Calculated properties

Within DFT-r2SCAN, PdPtZn [Cm] is found to have an imaginary part of the interband dielectric function at 0.5 eV of 87, an imaginary part of the interband dielectric function at 0.75 eV of 45, an imaginary part of the interband dielectric function at 1 eV of 33, an imaginary part of the interband dielectric function at 1.25 eV of 30, an imaginary part of the interband dielectric function at 1.5 eV of 22 and an imaginary part of the interband dielectric function at 2 eV of 18.

W₃MoS₈ [P6̄m2] (at 600 K) was studied in r²SCAN+rVV10, where its lattice thermal conductivity (k_L) equals 59 W/mK, its lattice thermal conductivity κ_pure of isotopically pure material equals 67 W/mK, its lattice thermal conductivity of a polycrystal with 100 nm grains equals 23 W/mK, its thermal diffusivity α (lattice only) equals 27 mm²/s, its constant-volume volumetric heat capacity ρc_v equals 2.19 MJ/(m³ K) and its heat-capacity-weighted anharmonic linewidth-to-frequency ratio in percent equals 0.35.

The (110) surface of Mn2Au3Al [P4mm] (7.1 Å film) was studied in DFT-r2SCAN, where its calculated bandgap energy equals 0.00 eV.

Within DFT-r2SCAN, ScGe [I41/amd] is found to have a modulus of rigidity (G) of 54.1 GPa, a Young's modulus of 137 GPa, a Poisson's ratio ν of 0.26, a ρ of 5.12 g/cm^3, a bulk modulus of elasticity of 95.6 GPa and a universal anisotropy index A^U of 1.4.

Within DFT-PBEsol, Ga₇NP₃Sb₃ [R3m] is found to have a formation energy per atom of -0.08 eV atom⁻¹.

Within MACE-MPA-0 (machine-learned potential), MoCoP [P6̄2m] is found to have a second-order elastic constant C44 of 144.2 GPa, a Voigt-Reuss-Hill Poisson ratio ν_VRH of 0.323, a polycrystalline longitudinal sound velocity of 7.212 km/s, a transverse sound velocity v_t of the polycrystalline aggregate of 3.686 km/s and a Debye temperature (elastic) of 539.1 K.

Sr₂PdSn [Amm2] was studied in DFT-r2SCAN, where its formation energy per atom equals -0.67 eV atom⁻¹.

Within r²SCAN+U, KMn₂O₄ [P1̄] is found to have a pressure coefficient of the band gap dE_g/dP of -11.2 meV/GPa, a calculated change in band gap per unit volumetric strain of 0.88 eV, a calculated hydrostatic deformation potential of the lowest direct gap (dE/d ln V) of 0.55 eV, a logarithmic volume derivative of the magnetic moment of 0.22 and a bulk modulus of elasticity of 78.8 GPa.

Within DFT-r2SCAN, Y₆As₅F [C2/m] is found to have an imaginary part of the interband dielectric function at 3 eV of 7.6 and an imaginary part of the interband dielectric function at 5 eV of 8.2.

When Mg2GeO4 (Fd-3m) at ambient pressure is measured, the volume is 10.01 Å³/atom (diffraction). Mg2GeO4 [Fd-3m] (at 7.5 GPa) was studied in DFT-r2SCAN, where its cell volume per atom equals 9.6 Å^3/atom.

Within r²SCAN with spin–orbit coupling, holes in Ca(PF6)F [P-1] (remark: The holes are so heavy that they may hop rather than move in bands, which the calculation assumes) is found to have an absolute Seebeck coefficient S(T = 300 K) at doping level N = 1e+18 cm⁻³ of 843 μV/K, an absolute Seebeck coefficient S(T = 300 K) at doping level N = 1e+19 cm⁻³ of 644 μV/K, an absolute Seebeck coefficient S(T = 300 K) at doping level N = 1e+20 cm⁻³ of 446 μV/K and an absolute Seebeck coefficient S(T = 300 K) at doping level N = 1e+21 cm⁻³ of 246 μV/K.

MgAg₂SiSe₄ [Pmn2₁] was studied in DFT-PBEsol (remark: doubtful), where its static relative permittivity equals 9.6.

β-indium monoselenide (at 600 K) was studied in r²SCAN+rVV10, where its third-order force as a percentage of the second-order force for classical thermal displacements equals 27, its Γ_4ph as a percentage of Γ_total for heat-carrying phonons equals 27 and its off-diagonal contribution to lattice thermal conductivity in percent equals 2.

Within dielectric-dependent PBE0, amorphous Ga0.6Ta0.4O1.9 on Si (remark: a learned potential made the glass; this method failed its lab check) is found to have a calculated band gap of the dielectric of 5.892 eV.

Ti₀.₃₉Y₀.₃₅Zr₀.₂₆O₁.₈₂₅ glass was studied in r²SCAN+rVV10 (remark: a learned potential made the glass), where its Cahill minimum lattice thermal conductivity at 300 K equals 1.1 W/mK, its Cahill-Pohl minimum thermal conductivity at high temperature equals 1.3 W/mK, its longitudinal sound velocity v_l equals 6.08 km/s and its transverse sound velocity equals 3.11 km/s.

Within r²SCAN with spin–orbit coupling, ScZrFeRh [P4mm] is found to have a m_orb(Rh) for M ∥ c of 0.008 μB.

Within HSE06 with spin–orbit coupling, p-type transport in AgSc(SO₄)₂ [C2/m] is found to have an absolute Seebeck coefficient S(T = 600 K) at doping level N = 1e+18 cm⁻³ of 778 μV/K, an absolute Seebeck coefficient S(T = 600 K) at doping level N = 1e+19 cm⁻³ of 579 μV/K, an absolute Seebeck coefficient S(T = 600 K) at doping level N = 1e+20 cm⁻³ of 380 μV/K and an absolute Seebeck coefficient S(T = 600 K) at doping level N = 1e+21 cm⁻³ of 179 μV/K.

Within rev-vdW-DF2, Mn₂CrTe₆ [C2/m] is found to have a formation energy per atom of -0.19 eV atom⁻¹.

Within DFT-r2SCAN, the (10-17) surface of O3-NaCoO2 [R-3m] (no spin) is found to have a surface energy of 1.32 J/m².

A random alloy of Ti0.5Lu0.5B2 [P6/mmm] was studied in DFT-r2SCAN, where its mixing enthalpy equals 59.5 meV atom⁻¹, its Ω (regular solution model) equals 0.714 eV per shared site, its ρ equals 7.53 g/cm^3 and its excess volume relative to Vegard's law equals 0.2 %.

Within r²SCAN shifted to the HSE06 gap, Ag₂PdCl₆ [Pnnm] is found to have a calculated absorption threshold measured from the band-gap energy of 0.04 eV, an absorption threshold for vertical transitions at α = 10 μm⁻¹ of 1.51 eV, a direct-transition absorption coefficient α(589 nm) of 37 per μm and a maximum theoretical PV efficiency for a 0.5-micrometer-thick absorber (direct absorption only) of 31.7 %.

Within DFT-r2SCAN, Hf₃ZrBi₂As₂ [P3m1] is found to have a shortest Hf–As distance of 2.65 angstrom, a shortest Zr–As distance of 2.68 angstrom and a shortest Hf–Bi distance of 3.00 angstrom.

Within r²SCAN+U, Li₂Al₂CrSbO₈ [Cm] is found to have a net magnetic moment μ of 0.00 μB per atom.

Within DFT-r2SCAN, U₂ZrS₅ [Pnma] (at 600 K) is found to have a phonon thermal conductivity along the a axis of 0.89 W/mK, a κ_ph ∥ b of 1.5 W/mK and a κ_lat (c axis) of 1.1 W/mK.